Simulation summary

According to HSEsol, Br1 Hf1 I1 (space group P21/m, monoclinic) has a volume of 30 Å³/atom.
At the PBE+D3(BJ) level, an isolated sheet of S3 Se1 Sn2 (space group Pm, monoclinic) (2L) shows a cleavage energy of 0.3 J/m2.
At the PW91 level, C1 Mo1 W1 (space group Pmn21, orthorhombic) (remark: doubtful: it includes the strain energy of another functional's geometry) shows an energy of formation of -0.1 eV/atom.
According to GLLB-SC, sphalerite-type CdSe ((001) in-plane biaxial strain of +0.5%) has a mean electron mass of 0.10 m_e. As measured, CdSe (F-43m) has an electron mass of 0.119 m_e (film, doped, 10.5 nm, 4.2 K, cyclotron resonance).
According to CHGNet 0.3.0 (machine-learned potential), Au1 In2 (space group Fm-3m, cubic) ((001) in-plane biaxial strain of -1%) has a volume of 25 Å³/atom. In the lab, unstrained Au1 In2 (Fm-3m) shows a volume of 22.91 Å³/atom (diffraction).
At the PBEsol level, B2 OsAl shows a volume of 13 Å³/atom.
According to r2SCAN, Bi1 Li3 (space group R-3m, rhombohedral) has a net moment of 0.0 μB/atom.
According to LDA, B4 La2 Rh5 (space group Fmmm, orthorhombic) has a depth of absorption at 30.4 nm by TDDFT of 17.4 nm, a depth of absorption at 58.4 nm by TDDFT of 6.8 nm, a reflectance at 30.4 nm by TDDFT of 1.5 % and a reflectance at 58.4 nm by TDDFT of 13.3 %.
At the PBEsol level, CaMg3Ni2 (space group P6/mmm) shows an energy of formation of 0.0 eV/atom.
At the SevenNet-l3i5 (machine-learned potential) level, O4 Si1 Ti1 (space group P2/c, monoclinic) (under 16 GPa) shows a volume of 9 Å³/atom.
According to r2SCAN, at 0 K, by one route, Cd2 F7 K3 (space group Cmc21, orthorhombic) has a spontaneous polarisation of 3.5 μC/cm².
According to PET-MAD-S 1.6 (machine-learned potential), S substituting for P in MoP (space group P3m1) (under -0.8% of biaxial strain in the (0001) plane, 1 in 18) has a substitution energy of 0.5 eV.